{"compound": "Ge3Si7", "space_group": "R3m", "method": "GFN1-xTB (tight binding)", "hole effective mass (harmonic mean over directions) [mₑ]": 0.247, "Voigt–Reuss–Hill shear modulus [GPa]": 42.08, "E_Hill [GPa]": 107.5, "elastic stiffness constant C11 [GPa]": 143.6, "elastic stiffness constant C12 [GPa]": 52.83}
{"compound": "trigonal Sn₂Zn₂SeTe₃", "space_group": "P3m1", "method": "r²SCAN", "hole effective mass (harmonic mean over directions) [mₑ]": 0.343}
{"compound": "trigonal W₂CrS₄Se₂", "space_group": "P3m1", "method": "TASK", "hole effective mass (harmonic mean over directions) [mₑ]": 1.053}
{"compound": "hexagonal InLiO₂", "space_group": "P6₃/mmc", "system": "lattice parameters set to YLiO₂ values", "method": "r²SCAN", "remark": "doubtful", "hole effective mass (harmonic mean over directions) [mₑ]": 2.078}
{"compound": "Ag2SiS3", "space_group": "P21/c", "system": "+1% uniaxial strain along [010]", "method": "GGA-PBEsol", "hole effective mass (harmonic mean over directions) [mₑ]": 1.730, "elastic strain energy [meV/atom]": 0.272, "stress along the uniaxial loading direction (positive for tension) [GPa]": 0.414}
{"compound": "X2-Y₂SiO₅", "method": "r²SCAN", "remark": "doubtful", "hole effective mass (harmonic mean over directions) [mₑ]": 2.126}
{"compound": "trigonal CaPbSO₆", "space_group": "P312", "method": "LDA", "hole effective mass (harmonic mean over directions) [mₑ]": 4.078, "Voigt–Reuss–Hill shear modulus [GPa]": 51.03, "E_Hill [GPa]": 133.7, "elastic stiffness constant C11 [GPa]": 256.4, "elastic stiffness constant C12 [GPa]": 149.5}
{"compound": "ZnCdNbN3", "space_group": "Cm", "method": "r²SCAN", "hole effective mass (harmonic mean over directions) [mₑ]": 1.667, "median optical transition energy E_med [eV]": 5.733}
{"compound": "monoclinic Na₆Si₂O₇", "space_group": "P2/c", "method": "GGA-PBEsol", "remark": "doubtful", "hole effective mass (harmonic mean over directions) [mₑ]": 6.615}
{"compound": "tetragonal ZnP₂", "space_group": "I4₁22", "method": "SOGGA", "hole effective mass (harmonic mean over directions) [mₑ]": 0.245, "experimental value": "ZnP2 (P21/c): hole mass = 4.27 m_e (along a, exciton reflectivity and transmission spectra)"}
{"compound": "Cs3La3Te2S4", "space_group": "P1", "method": "LDA", "remark": "doubtful", "hole effective mass (harmonic mean over directions) [mₑ]": 1.417}
{"compound": "rhombohedral Ti₂Ru₃P₂", "space_group": "R3m", "method": "optB88-vdW", "hole effective mass (harmonic mean over directions) [mₑ]": 0.363}
{"compound": "B8 BaO", "system": "lattice parameters set to RaO values", "method": "MS0", "hole effective mass (harmonic mean over directions) [mₑ]": 0.937, "median optical transition energy E_med [eV]": 7.556}
{"compound": "rhombohedral Zn₆MgS₆Se", "space_group": "R3m", "method": "r2SCAN+rVV10", "hole effective mass (harmonic mean over directions) [mₑ]": 0.447}
{"compound": "monoclinic W₂Mo₃S₆Se₄", "space_group": "Cm", "method": "GFN1-xTB (tight binding)", "hole effective mass (harmonic mean over directions) [mₑ]": 0.929}
{"compound": "KTl2InF4", "space_group": "Pm", "method": "GGA-PBEsol", "hole effective mass (harmonic mean over directions) [mₑ]": 1.853, "ω_max(Γ) of the simulation cell [1/cm]": 279.4}